{"compound": "P2Te2O9", "space_group": "Cc, no. 9", "method": "r2SCAN meta-GGA", "E(VB) − E(VB−1) [eV]": 0.08}
{"compound": "ScZr2Ni9", "space_group": "R-3m, no. 166", "method": "r2SCAN meta-GGA", "magnetization M [μB per atom]": 0.1}
{"compound": "hexagonal Ni2Si", "expt.": "density = 7.88 g/cm³ (θ, hexagonal, X-ray), a = 3.805, c = 4.89 Å (Ni2In type, high-temperature θ form)", "method": "r2SCAN meta-GGA", "mass density [g/cc]": 7.559, "nearest-neighbor distance averaged over all atoms [angstrom]": 2.311, "lattice parameter a [angstrom]": 3.871, "c [angstrom]": 4.924, "avg. 1NN shell distance (Ni site) [angstrom]": 2.485}
{"compound": "α-Na2UO4", "method": "r2SCAN meta-GGA", "E(VB) − E(VB−1) [eV]": 0.13}
{"compound": "AgZn2AlTe4", "space_group": "I-42m, no. 121", "method": "GGA-PBEsol", "remark": "doubtful", "ε_s": 11}
{"compound": "HfZr3N2", "space_group": "P-3m1", "method": "r2SCAN meta-GGA", "modulus of rigidity (G) [GPa]": 81.8, "modulus of elasticity in tension [GPa]": 210, "ν": 0.28, "mass density [g/cc]": 8.24, "incompressibility K [GPa]": 163, "universal anisotropy factor A_U": 2.3}
{"compound": "NiRhAsO6", "space_group": "P-31c, no. 163", "method": "r2SCAN+U", "square root of the per-axis mean-square displacement (MSD) of Ni at 298 K [angstrom]": 0.067, "square root of the per-axis mean-square displacement (MSD) of Rh at 298 K [angstrom]": 0.053, "square root of the per-axis mean-square displacement (MSD) of As at 298 K [angstrom]": 0.059, "square root of the per-axis mean-square displacement (MSD) of O at 298 K [angstrom]": 0.069}
{"compound": "C6H18AsO6P3S6", "space_group": "P-1, no. 2", "method": "r2SCAN+rVV10", "mean Bader charge on carbon atoms [e]": 0.41, "mean Bader charge on hydrogen atoms [e]": 0.06, "mean Bader charge on arsenic atoms [e]": 1.00, "mean Bader charge on phosphorus atoms [e]": 2.84, "mean Bader charge on oxygen atoms [e]": -1.36, "mean Bader charge on sulfur atoms [e]": -0.83}
{"compound": "ScIrPtSn", "space_group": "I-4m2, no. 119", "method": "r2SCAN meta-GGA", "product of resistivity and electron mean free path in the ab plane [10⁻¹⁶ Ω m²]": 78.81, "ρλ along the c-axis [10⁻¹⁶ Ω m²]": 37.25}
{"compound": "MgIn2Al", "space_group": "P4mm", "method": "r2SCAN meta-GGA", "ρλ product along the least favorable axis [×10⁻¹⁶ Ω m²]": 11.0}
{"compound": "half-Heusler HoAuSn", "method": "r2SCAN+SOC", "remark": "The undoped crystal's own electrons and holes change the coefficient by 10 μV/K or more up to 10²⁰ per cm³ at 300 K, up to 10²⁰ at 600 K and up to 10²⁰ at 900 K, and the second set's often at heavier doping and lower temperature too. Those values, of which some even have their sign reversed, hang on the overlap, and on giving electrons and holes the same relaxation time. r2SCAN can close a real gap. In the DFT code and without spin-orbit coupling, HSE06 gives these bands a gap of 0.21 eV", "σ/τ at zero doping and T = 300 K [×10¹⁸ per Ω m s]": 5.1, "σ/τ at zero doping and T = 600 K [×10¹⁸ per Ω m s]": 9.6, "σ/τ at zero doping and T = 900 K [×10¹⁸ per Ω m s]": 15}
{"compound": "AuIn2", "space_group": "Pnma, no. 62", "system": "(010)-plane biaxial strain: +2%, cell clamped out of plane", "method": "r2SCAN meta-GGA", "nearest-neighbor distance averaged over all atoms [angstrom]": 2.870, "minimum first-shell distance around In [angstrom]": 2.794, "longest In bond length in the first coordination shell [angstrom]": 3.673}
{"compound": "Na2Re3S6", "space_group": "C2/c, no. 15", "method": "r2SCAN shifted to the HSE06 gap", "refractive index at 589 nm in a direction 14° from the a axis": 3.11, "RI at 589 nm (along b)": 3.18, "refractive index n for 589 nm light polarised at 11° to the c axis": 3.18}
{"compound": "CaMgHgCl6", "space_group": "P-31c, no. 163", "method": "r2SCAN+rVV10", "Bader volume averaged over Ca sites [Å3]": 13.4, "Bader volume averaged over Mg sites [Å3]": 5.5, "Bader volume averaged over Hg sites [Å3]": 19.4, "Bader volume averaged over Cl sites [Å3]": 30.4}
{"compound": "Ta5B6", "space_group": "Cmmm, no. 65", "expt.": "volume = 10.61 Å³/atom (diffraction)", "method": "r2SCAN meta-GGA", "mean atomic volume [Å³/atom]": 11}
{"compound": "Y2ON", "space_group": "C2/c, no. 15", "method": "r2SCAN meta-GGA", "daylight transmission at 10 nm thickness [%]": 89, "width of the hyperbolic region [eV]": 0.00, "mean imaginary part of the interband dielectric function from 800 to 2500 nm": 6.0}